First-principles data

GGA-PBEsol run on monoclinic ordered NaCl0.8Br0.2 [C2/m] finished: formation enthalpy = -1.81 eV per atom
r²SCAN run on orthorhombic Sn3 Y1 [Amm2] finished: ρλ figure of merit along the worst transport axis = 29.6 ×10⁻¹⁶ Ω m²
r²SCAN run on triclinic Ca2 O12 Pd5 [P-1], interstitial He atom finished: ΔM_tot of the cell on adding one He atom = 0.00 μ_B
HSE run on orthorhombic hafnium(IV) oxide [Pca2_1], Mg–Ta defect pair (Mg_{Hf}–Ta_{Hf}) (remark: some electrons of Mg_Hf–Ta_Hf(-5) may be the host's own; Mg_Hf–Ta_Hf(-5) may not be converged; some electrons of Ta_Hf(-3) may be the host's own) finished: pair binding energy (Mg_{Hf}′′ + Ta_{Hf}′′′ ⇌ (Mg_{Hf}-Ta_{Hf})′′′′′, positive means attraction) = -0.65 eV
r²SCAN run on Hf2Fe2Al [Immm] finished: principal EFG component Vzz at the Al site = 3.75 ×10²¹ V/m², EFG asymmetry (Al) = 0.40, unsigned quadrupole coupling constant (QCC) of Al = 13.3 MHz, highest pure quadrupole resonance frequency of aluminum = 3.87 MHz
r²SCAN run on orthorhombic barium metastannate [Pnma] finished: single-crystal elastic constant C11 = 69.3 GPa, single-crystal elastic constant C12 = 36.0 GPa, single-crystal elastic constant C13 = 34.8 GPa, single-crystal elastic constant C22 = 150 GPa, single-crystal elastic constant C23 = 64.7 GPa, single-crystal elastic constant C33 = 112 GPa
r²SCAN+D4 run on cubic Hf1 Mo2 [Fd-3m] finished: mean atomic volume = 17.8 Å³/atom [expt.: volume = 17.90 Å³/atom (diffraction)]
r²SCAN+rVV10 run on orthorhombic stannous telluride [Pnma], -2% biaxial strain in the (100) plane finished: D(E) averaged from about 0.2 eV below to about 0.2 eV above EF = 0.032 states/eV per atom, E_strained − E_unstrained = 6.286 meV/atom, half-trace of the in-plane stress tensor (compression negative) = -1.538 GPa
r²SCAN+rVV10 run on ZnO(11−20)–Ag(111) interface (remark: this method failed a lab check: a work of adhesion's change between two substrates) finished: interfacial work of separation = 1.09 J/m², work of adhesion (capped at twice the metal surface energy) = 1.09 J/m², contact angle = 96.9 degrees
r²SCAN run on rhombohedral B6 Ga1 O12 P1 Zn3 [R3m] finished: static εr = 7.8
r²SCAN run on tetragonal ordered Hf0.5Zr0.5GeO4 [I-4] finished: lowest zone-center optical phonon frequency (negative if imaginary) = 155.6 cm-1, average lattice thermal conductivity at room temperature = 11.28 W/mK, in-plane (⊥ c) lattice thermal conductivity at room temperature = 12.81 W/mK, c-axis component of the lattice thermal conductivity tensor at room temperature = 8.214 W/mK, lattice thermal conductivity (κxx + κyy + κzz)/3 at room temperature with one isotope per element = 11.42 W/mK
GGA-PBEsol run on hexagonal In1 N2 Si1 Ti4 [P-6m2] finished: mean atomic volume = 13.0 Å³/atom
r²SCAN+rVV10 run on hexagonal YGa2(11-20) on a face-centered cubic Ag(110) substrate finished: interfacial work of separation = 2.00 J/m², shortest distance across the interface = 2.53 Å, work function of YGa2 minus that of Ag = 0.20 eV
r²SCAN+U run on trigonal Mn3 Nb6 O11 [P-3m1], at 600 K finished: lattice thermal conductivity κL of an individual 100 nm crystallite along the a axis = 4.2 W/mK, phonon thermal conductivity in the b direction inside one 100 nm grain = 4.2 W/mK, lattice thermal conductivity along the c axis within a single 100 nm grain = 3.1 W/mK
r²SCAN+rVV10 run on Ba4Te3Se [Cmmm] finished: incompressibility = 34 GPa
r²SCAN+rVV10 run on hexagonal MoTe2(0001) on an InSe(0001) [P6_3/mmc] substrate finished: interfacial work of separation = 0.25 J/m², shortest distance across the interface = 3.75 Å, dipole-induced potential shift at the interface = -0.08 eV
r²SCAN with HSE06 band edges run on orthorhombic Be1 Hg1 S2 [Pna2_1], Co on the Hg site (remark: further charges may be stable) finished: photoluminescence linewidth at room temperature for recombination of a conduction-band electron with the defect in charge state +1 = 0.28 eV
r²SCAN + spin-orbit coupling run on monoclinic Au1 I1 Te1 [P2_1/c] (remark: The undoped crystal's own electrons and holes change the coefficient by 10 μV/K or more up to 10¹⁸ per cm³ at 600 K and up to 10¹⁹ at 900 K, and the second set's often at heavier doping and lower temperature too. Those values hang on the gap, and on giving electrons and holes the same relaxation time. r2SCAN usually makes a gap too narrow. HSE06 gives these bands a gap of 1.15 eV) finished: S (undoped, highest-σ direction, 600 K) = 30 uV/K, S (undoped, highest-σ direction, 900 K) = 8 uV/K, intrinsic S at T = 600 K along the principal axis with the second-largest σ = -468 uV/K, intrinsic S at T = 900 K along the principal axis with the second-largest σ = -336 uV/K, intrinsic Seebeck coefficient along the least conductive principal axis at 600 K = 76 uV/K, intrinsic Seebeck coefficient along the least conductive principal axis at 900 K = 108 uV/K
r²SCAN run on hexagonal F2 La2 O1 Se1 [P6_3/m], at 300 K finished: lattice thermal conductivity κL of an individual 100 nm crystallite along the a axis = 1.1 W/mK, phonon thermal conductivity in the b direction inside one 100 nm grain = 1.1 W/mK, lattice thermal conductivity along the c axis within a single 100 nm grain = 4.5 W/mK
r²SCAN+rVV10 run on triclinic C26H42Cl4N4O [P1] finished: n-type DOS effective mass = 14 m_e, conduction band effective density of states Nc at room temperature = 1.2e+21 per cm³, energy difference between the first and second conduction bands = 0.15 eV, hole DOS effective mass = 17 m_e, NV (300 K) = 1.8e+21 per cm³, energy offset between the first and second valence bands = 0.05 eV
PET-OMat-S (machine-learned potential) run on rhombohedral Ag1 Cu3 Mg1 Sc1 [R3m] finished: Hill-averaged shear modulus GH = 38.42 GPa, isotropic Young's modulus in the Voigt–Reuss–Hill (VRH) scheme = 101.1 GPa, maximum phonon frequency at Γ (simulation cell) = 282.5 cm-1, mixing enthalpy with respect to F-43m MgScCu4 and F-43m MgScAg4 = 24.17 meV/atom, Hill-averaged Poisson ratio = 0.315, isotropic aggregate VP = 4.710 km/s
r²SCAN+rVV10 run on triclinic C17H26N2O9 [P1] finished: mean atomic volume = 8.6 Å³/atom
r²SCAN + spin-orbit coupling run on rhombohedral indium(II) telluride [R3m] (remark: The undoped crystal's own electrons and holes change the coefficient by 10 μV/K or more up to 10¹⁸ per cm³ at 900 K, and the second set's often at heavier doping and lower temperature too. Those values hang on the gap, and on giving electrons and holes the same relaxation time. r2SCAN usually makes a gap too narrow. HSE06 gives these bands a gap of 0.90 eV) finished: undoped conductivity σ divided by scattering time τ at 600 K = 0.0099 ×10¹⁸ per Ω m s, undoped conductivity σ divided by scattering time τ at 900 K = 0.14 ×10¹⁸ per Ω m s
r²SCAN+U run on monoclinic Np1 O4 Ta1 [P2/c] finished: largest sphere-integrated spin magnetic moment = 3.42 μ_B
r²SCAN+rVV10 run on monoclinic C24H28O11S2 [C2] finished: hole effective mass along [010] = 26 m_e, hole eff. mass (11° from [101]) = 31 m_e
r²SCAN run on cubic Sc2O3 [Ia-3] finished: average phonon frequency of the Sc atoms = 291 cm-1, average phonon frequency of the O atoms = 437 cm-1
r²SCAN run on CoIr [Pmmn] finished: N(EF) including spin-orbit coupling = 0.79 per eV per atom, atomization energy per atom with SOC = 5.49 eV per atom
r²SCAN with HSE06 band edges run on monoclinic LaTaO4 [P21/c], Mg on La's site (remark: further charges may be stable) finished: number of unpaired spins in charge state +2 = 1, number of unpaired spins in charge state -1 = 0.00
r²SCAN run on triclinic O12 Y4 Zr3 [P-1] finished: per cent change in a-axis length for a unit-cell volume change of 1 per cent = 0.26, percent change in lattice parameter b per 1% change in volume = 0.28, percentage change in lattice constant c for a volume change of 1% = 0.46
r²SCAN run on orthorhombic Al3 Gd2 Ni3 Y1 [Amm2] finished: formation enthalpy = -0.56 eV per atom
r²SCAN run on tetragonal La1 Pt4 Sn3 Sr2 [P-4m2] finished: N(EF) including spin-orbit coupling = 0.45 per eV per atom
r²SCAN+rVV10 run on monoclinic Bi2 I2 S1 Te1 [Pm] finished: first-neighbor distance r(Bi–S) = 2.69 Å, first-neighbor distance r(Bi–Te) = 3.01 Å, first-neighbor distance r(Bi–I) = 3.24 Å